First-principles data

formula  symmetry  theory  CBM effective mass [m0]  expt.
cubic perovskite strontium titanium trioxide  -  OFR2  0.57  electron mass 1.8 mₑ (roughly, a density-of-states mass, at light doping, below 9 K, from the electronic specific heat, on Nb-doped single crystals)
Sc2YAlO6  R-3  DFT-PBEsol  1.74  -